DFT results

Calculations on MgAg6Ga [No. 2] with r2SCAN yield a L* (CIELAB colour) of 92, a colour parameter a* of 2, a CIELAB b* of 5 and a chroma C* of 5. With r2SCAN shifted to the HSE06 gap, we obtain for TaSbO4 [No. 2] a refractive index extrapolated to infinite wavelength of 2.23, an electronic dielectric constant of 4.96, an index of refraction at 589 nm of 2.31, an optical birefringence (λ → ∞) of 0.120, a birefringence Δn at 589 nm of 0.137 and an Abbe value of 21. Experiment gives TaSbO4 (stibiotantalite, Pna21) a refractive index of 2.46 (single crystal, at 589 nm, greatest principal value) and a size of the birefringence of 0.08 (single crystal, at 589 nm). Calculations on Rh4Ir3Cu [C2/m] with r2SCAN yield a mean Bader charge on rhodium atoms of 0.03 e, a mean Bader charge on iridium atoms of -0.13 e and a mean Bader charge on copper atoms of 0.27 e. With SevenNet-0 (machine-learned potential), we obtain for TiFe2Ga [Fm-3m] a volume per atom of 12.3 Å³ per atom. As measured, it has a volume of 12.54 Å³/atom (diffraction). Calculations on Bi2PdHfSe6 [P4/mmm] with r2SCAN+rVV10 yield a total magnetic moment per atom of 0.00 μ_B/atom. With r2SCAN+rVV10, we obtain for Tl2PuGeSe4 [No. 10] a ΔHf of -0.82 eV/atom. Calculations on Zr5S2 (3 0 -1) [No. 15] with r2SCAN yield a γ_surf of 1.53 J/m^2. With r2SCAN+U+rVV10, we obtain for KMnSn2Cl8 [No. 2] a ΔHf of -1.36 eV/atom. With r2SCAN, we obtain for GdMgNi4 [F-43m] a mean Bader charge on gadolinium atoms of 1.30 e, a mean Bader charge on magnesium atoms of 1.53 e and a mean Bader charge on nickel atoms of -0.71 e. Calculations on RbAu2PS4 [I222] with r2SCAN+rVV10 yield a volume per atom of 25.2 Å³ per atom. Calculations on SrCaO2 [I41/amd] (-3% uniaxial strain along [110]) with r2SCAN yield an avg. transverse strain εT of 0.711 %. With r2SCANh, we obtain for Ba2TcSi7O18 [No. 149] a volume per atom of 12.9 Å³ per atom.